Hf2TaAlB8 in P6/mmm by r²SCAN → product of resistivity and electron mean free path along the least favourable axis 24.4 ×10⁻¹⁶ Ω m²
Ti5TaRu6 in Cmmm by BEEF-vdW (remark: doubtful: it includes the strain energy of another functional's geometry) → E_f -0.69 eV/atom
Fr5PuO6 in C2/m by r²SCAN+U → E_above_hull 0.0 meV/atom, density 8.02 g/cc
MgV4Rh5 in P4/mmm by r²SCAN → color coordinate L* 84, CIELAB a* (+ red, − green) 0.00, CIELAB yellow-blue coordinate b* 0.00, CIELAB chroma C* 1
SrRhTeO6 in P-31c, (10-10) face, terminated by Te (out of RhTe), with half a layer of O, half a layer of O, Rh (out of RhTe) and Sr2O4 beneath by r²SCAN → electron work function 5.34 eV
film of β-W(100) on MgF2(110) by r²SCAN+rVV10 with HSE06 band edges (remark: this method failed a lab check: a barrier's change between two metals on one substrate) → n-SBH 2.48 eV, p-SBH 7.16 eV
rutile TaO2 in P42/mnm, -3.6% biaxial strain in the (110) plane by HSE06 → calculated VBM–CBM gap 0.00 eV [lab value: TaO2 (P42/mnm): band gap 0.3 eV (film, spectroscopic ellipsometry)]
Ta5VRh2 in P-4m2 by r²SCAN → ratio of absorption cross-section to particle volume for a small sphere suspended in water at wavelengths of 400 to 700 nm 9.7 μm²/μm³, ratio of absorption cross-section to particle volume for a small sphere suspended in water at wavelengths of 700 to 1350 nm 2.9 μm²/μm³
CrRhPd6 in P4/mmm by r²SCAN → bulk modulus B 181 GPa
Y5RuCu4 in P4/mmm by r²SCAN → plasma frequency 4.3 eV, root-mean-square Fermi velocity 0.49 ×10⁶ m/s, DOS at EF summed over both spin channels 0.61 per eV per atom, electron-phonon interaction constant λel-ph 0.41, electron–phonon transport coupling constant λtr 0.45, phonon energy at which the cumulative transport electron-phonon coupling reaches half its total 10 meV
LaCoP in I41md, -0.8% biaxial strain in the (001) plane by r²SCAN → frequency of the lowest Γ-point optical mode (negative values denote imaginary frequencies) 83.52 cm⁻¹
Y2ScNi in Pnma by r²SCAN → E_f -0.20 eV/atom
LiLuCl4 in P2/c by r²SCAN+rVV10 → electron effective mass me* at 3° from c 0.90 m_e, electron effective mass along the b axis 2.0 m_e, mn* at 3° to the bc-plane normal 3.6 m_e
C4H8CuF2N2O2 in P21/c by r²SCAN+rVV10 → square root of the per-axis mean-square displacement (MSD) of N at 0 K 0.073 Å, square root of the per-axis mean-square displacement (MSD) of H at 0 K 0.138 Å, square root of the per-axis mean-square displacement (MSD) of Cu at 0 K 0.049 Å, square root of the per-axis mean-square displacement (MSD) of C at 0 K 0.074 Å, square root of the per-axis mean-square displacement (MSD) of O at 0 K 0.069 Å, square root of the per-axis mean-square displacement (MSD) of F at 0 K 0.073 Å
Sr10Cu5WMo4O30 in C2/m by r²SCAN → effective mass of electrons 2.00 m_e
La2Be2O5 in C2/c by r²SCAN → dNN(Be–O) 1.60 Å, dNN(La–O) 2.42 Å
Mg2Cd2HgTe5 in R3m by PET-MAD-S 1.6 (machine-learned potential) → frequency of the lowest Γ-point optical mode (negative values denote imaginary frequencies) 13.36 cm⁻¹
Sr7Mg16CdO24 in Fmm2 by r²SCAN → bulk modulus B 121 GPa
Cr2(CN2)3 in R-3c, at 600 K by r²SCAN → median group velocity of heat-carrying phonons 3.7 km/s
Tl2CeAg2Te4 in C2/m by r²SCAN+rVV10 shifted to the HSE06 gap → RI (long-wavelength limit) 3.42, electronic dielectric constant 11.7, RI at 589 nm 3.60, optical anisotropy Δn in the long-wavelength limit 0.238, optical anisotropy Δn (589 nm) 0.209, lowest photon energy with direct absorption coefficient α_dir ≥ 1 μm⁻¹ 1.19 eV
CsMo2O3(PO4)2 in P21/c by r²SCAN+U → max. atomic-sphere spin moment ms 0.43 μB, energy difference E_non-AM − EAM between the most stable non-altermagnetic and altermagnetic orders -3.1 meV per magnetic atom
Ti2Cr2CN3 in Cmm2, +1.5% uniaxial strain along [001] by r²SCAN → total magnetic moment per atom 0.00 μ_B/atom
cubic CdS(100)/Mg2NF(001) interface by r²SCAN+rVV10 → W_sep 1.10 J/m2, minimum interfacial distance 2.25 Å, dipole potential step across the interface 0.72 eV
CsAgTe in P213 by r²SCAN → E_hull (compound itself excluded from the hull) 29 meV/atom